Calculated properties

Q: What does r2SCAN give for NaZn3GaO5 [P1, No. 1] (gap: HSE06, wavelength: 589, thickness: 500)?
A: The theoretical Kane energy at the minimum direct band gap is 1.64 eV.

Q: What does r2SCAN+rVV10 give for Cs3SbSe4 [Cmc21]?
A: The density ρ is 4.34 g/cm^3, the ΔE vs. competing phases is 30 meV per atom and the energy of cohesion is 3.05 eV atom⁻¹.

Q: What does PBE give for Ta4AsBr [P4mm, No. 99] (remark: doubtful)?
A: The length of lattice vector c is 10.94 Å.

Task: estimate the r2SCAN+rVV10 result for BaTh2Se4S2 [Immm, No. 71].
Answer: enthalpy of formation -1.96 eV atom⁻¹

Task: estimate the r2SCAN result for YCu2Ag3 [P6/mmm, No. 191].
Answer: magnetic moment per atom 0.00 μB/atom

Task: estimate the a calculation of effective masses (r2SCAN on HSE06+D3's structure, without spin-orbit coupling) result for BiSBr [Pnma].
Answer: minimum eigenvalue of the hole effective-mass tensor 0.67 m0, largest principal effective mass of holes 1.89 m0, vertical energy spacing from the valence band edge to the next band below 0.37 eV, smallest vertical gap to the next band up among states near the conduction band edge 0.00 eV and minimum splitting between the top two valence bands near the VBM 0.03 eV

Task: estimate the r2SCAN+rVV10 result for TlBiSCl2 [Pnma, No. 62].
Answer: enthalpy of formation -0.99 eV atom⁻¹

Q: What does r2SCAN give for Ca2EuVO6 [R-3, No. 148]?
A: The highest magnetic moment on any atom is 5.92 Bohr magnetons, the μ0M is 0.55 T and the energetic preference for ferromagnetism over the lowest-lying alternative ordering is 3 meV per magnetic atom.

Q: What does r2SCAN give for Y2Ni2Sn [Immm, No. 71]?
A: The volume per atom is 19.8 Å^3/atom.

Task: estimate the PBEsol+DMFT at 1200 K, paramagnetic result for Cu2MgCo3O8 [R-3m, No. 166] (double counting: following, kelvin: 1200).
Answer: DMFT gap in the paramagnetic phase 0.0 eV, DMFT mass renormalization 1.6, electronic specific heat coefficient γ per formula unit from dynamical mean-field theory 57.3 mJ/(mol K²), largest dynamically screened local magnetic moment along a single axis in the paramagnetic phase (DMFT) 0.9 Bohr magnetons and largest instantaneous local magnetic moment along one axis from DMFT 1.23 Bohr magnetons

Task: estimate the PBEsol result for TaMo [Pm-3m].
Answer: density ρ 14.09 g/cm^3, mean nearest-neighbor separation 2.768 Å, unit-cell parameter a 3.196 Å and average distance from the Ta site to its 8 nearest neighbors 2.768 Å

Task: estimate the PBEsol result for LaCu2 [P6/mmm, No. 191] (under 5 GPa pressure).
Answer: volume per atom 18.6 Å^3/atom
When LaCu2 (P6/mmm) at ambient pressure is measured, the volume is 20.81 Å³/atom (diffraction).

Q: What does PBEsol give for Sc2TcPt [Fm-3m]?
A: The resistivity of a square wire of width 8 nm at room temperature is 14.0 μΩ·cm.

Q: What does r2SCAN, of the electrons alone, at long wavelengths give for TbSiBO5 [P21/c, No. 14]?
A: The refractive index is 1.781 and the optical anisotropy Δn is 0.008.

Task: estimate the PBEsol result for BaSr3F8 [Pm-3m, No. 221].
Answer: volume per atom 16.8 Å^3/atom

Task: estimate the PBE+D2 result for L12 ScAl3 [Pm-3m].
Answer: lowest q = 0 optical phonon frequency ν_opt (minus sign if imaginary) 214.1 1/cm